DFT results

Cr migration by the vacancy mechanism in Ag (space group Fm-3m) (fcc, on Ag's site, paired with a vacancy of Ag) was studied in r²SCAN, where its barrier to long-range migration in three dimensions equals 0.67 eV, its highest transition-state energy among solute hops equals 0.67 eV, its activation energy for diffusion equals 1.53 eV, its single-vacancy formation energy equals 0.86 eV and its binding energy of the solute-vacancy pair (positive when bound) equals 0.00 eV. In experiments on Ag (phase not stated), the activation energy of diffusion is 192.6 kJ/mol (single crystal, for Cr, 976 to 1231 K, radiotracer). Within r2SCAN+rVV10, monoclinic germanium arsenide (at 300 K) is found to have a cubic-to-harmonic force ratio in percent at classical thermal displacements of 15, a percentage share of four-phonon interactions in the scattering of heat-conducting phonons of 7 and a percentage of lattice thermal conductivity from wave-like tunnelling of 0.00. tetragonal Cu3SiS4 (space group #121) was studied in r²SCAN, where its number of 3d electrons per copper atom in filled states equals 9.7, its E_F-referenced center of mass of the occupied Cu 3d partial DOS equals -2.13 eV, its number of 3p electrons per silicon atom in filled states equals 2.2, its number of 3p electrons per sulfur atom in filled states equals 4.8 and its E_F-referenced center of mass of the occupied S 3p partial DOS equals -4.10 eV. trigonal Ba3Cu2Zn2As4 (space group #164) was studied in r2SCAN+rVV10, where its average QTAIM atomic volume of Ba equals 26.5 Å³, its average QTAIM atomic volume of Cu equals 18.0 Å³, its average QTAIM atomic volume of Zn equals 16.3 Å³ and its average QTAIM atomic volume of As equals 29.8 Å³. Within r²SCAN, Sc2CSe (space group P63/mmc) is found to have a DOS at E_F of 0.051 per eV per atom. Within r²SCAN, orthorhombic Ta4V3B4C4(001) surface (space group #71) (remark: on (001), O next to Ta, H to C and Ta) is found to have an activation barrier E_a for dissociative adsorption of H2O(g) calculated with the r2SCAN functional of 0.08 eV, a H2O dissociation barrier relative to the adsorbed molecule at the r2SCAN level of 0.68 eV and a r2SCAN transition-state energy for H2O dissociation of 0.08 eV. Within r2SCAN+U, rhombohedral BiNi2ScO6 (space group #146) is found to have a spontaneous electric polarisation (P_s) of 86.0 μC/cm2, a barrier height for polarisation switching, upper bound of 210 meV/atom, an upper bound to the double-well depth of the polar distortion of 55.9 meV/atom, an upper limit of the intrinsic coercive field of 111 MV/cm and an energy of the nonpolar reference structure relative to the polar phase of 55.9 meV/atom. monoclinic La4BiAs2Se (space group #10) was studied in r2SCAN+rVV10, where its second-order elastic constant C44 equals 54.4 GPa, its second-order elastic constant C55 equals 54.9 GPa, its second-order elastic constant C66 equals 41.1 GPa, its second-order elastic constant C15 equals -21.7 GPa, its second-order elastic constant C25 equals 20.2 GPa and its second-order elastic constant C35 equals -0.1 GPa. tetragonal CaGa2Al6 (space group #123) was studied in r²SCAN, where its volume-specific absorption cross-section σ_abs/V of a small sphere in H₂O (400–700 nm) equals 6.7 μm²/μm³ and its volume-specific absorption cross-section σ_abs/V of a small sphere in H₂O (700–1350 nm) equals 2.6 μm²/μm³. Within r²SCAN, orthorhombic antimony trioxide (space group #56) is found to have an ε_inf of 4.77, an optical index n of 2.19, an optical anisotropy Δn of 0.197, a normal-incidence reflectance below the band gap of 0.138, an electronic polarizability of 11.4 Å³ per formula unit and a highest polar longitudinal optical phonon frequency of 714 1/cm. Experimentally, it has a refractive index of 2.35 (orthorhombic, at 589 nm) and a size of the birefringence of 0.17 (valentinite, single crystal). baddeleyite-type tantalum oxynitride was studied in GW (G0W0@r2SCAN), where its computed minimum direct band gap equals 3.24 eV, its Z factor at the valence band edge equals 0.77, its CBM quasiparticle weight Z equals 0.80, its computed SOC-corrected band gap equals 3.04 eV and its computed spin-orbit-corrected direct band-gap energy equals 3.21 eV. When it is measured, the smallest direct gap is 2.67 eV (powder, optical) and the band gap is 2.5 eV (approximate value). Within r2SCAN with HSE06 band edges, Ta on the Na site in rhombohedral Na2Ta4O11 (space group #167) (remark: further charges may be stable) is found to have a 0–0 transition energy for hole capture starting from charge state +3 of 4.01 eV. Within HSE, trigonal CsLaHgBr6 (space group #149) (at 1 GPa) is found to have an a-axis length of 7.492 Å, a c of 7.395 Å, a mass density of 4.397 g/cc and a mean distance to the closest neighbouring atom of 2.911 Å. Within r2SCAN+D3(BJ), rhombohedral KB2SbO6 (space group #148) (remark: doubtful) is found to have a hole effective mass (harmonic mean over directions) of 3.164 m0. the GaAs0.1875Sb0.8125/GaAs0.4375Sb0.5625 heterojunction, pseudomorphic on InP(001) was studied in HSE06+SOC, where its E_c(GaAs0.4375Sb0.5625) - E_c(GaAs0.1875Sb0.8125) equals -0.171 eV, its E_v(GaAs0.1875Sb0.8125) - E_v(GaAs0.4375Sb0.5625) equals 0.233 eV, its computed energy gap of GaAs0.1875Sb0.8125 equals 0.630 eV and its computed energy gap of GaAs0.4375Sb0.5625 equals 0.693 eV. Within PET-OMAD-S (machine-learned potential), Ga4PAs2Sb (space group I-4) is found to have a ΔH_f of -0.3 eV per atom. A 2D sheet of rhombohedral zirconium ditelluride (space group #166) (1 layer) was studied in DFT-LDA, where its cleavage energy equals 0.2 J/m^2. Within B3PW91, orthorhombic Rb2TeS2 (space group #36) is found to have a computed E_g (direct) of 2.374 eV. Within r2SCAN+rVV10, the tetragonal Ta5Si3 (110)/orthorhombic Si2CN4 (100) interface (remark: this method failed a lab check: work of separation) is found to have an interfacial work of separation of 2.67 J/m^2. monoclinic AlRhZrO5 (space group #14) was studied in r²SCAN, where its total magnetic moment per atom equals 0.0 μB per atom. Within r²SCAN, ScMgAl2 (space group P4/mmm) (remark: metallic, and in good metals electrons carry most of the heat) is found to have a Pugh ratio (K/G) of 1.14, a P-wave velocity V_P of 7.71 km/s, a v_t of 4.90 km/s, an average sound speed v_avg of 5.39 km/s, a Debye temperature θ_D of 605 K and a minimal lattice thermal conductivity (k_min) of 1.4 W/(m K). Within r2SCAN+U, β-manganese dioxide (space group #136) is found to have a Pugh ratio (K/G) of 2.12, a P-wave velocity V_P of 8.84 km/s, a v_t of 4.76 km/s, an average sound speed v_avg of 5.31 km/s, a Debye temperature θ_D of 753 K and a minimal lattice thermal conductivity (k_min) of 2.3 W/(m K). NiRhNbO6 (space group P42nm) was studied in r2SCAN+U, where its incompressibility equals 197 GPa. Within r2SCAN with HSE06 band edges, O substituting for N in hexagonal Al5C3N (space group #186) is found to have a (1+/0) defect level above the top of the valence band of 1.60 eV and a (1+/0) defect level below the bottom of the conduction band of 0.02 eV.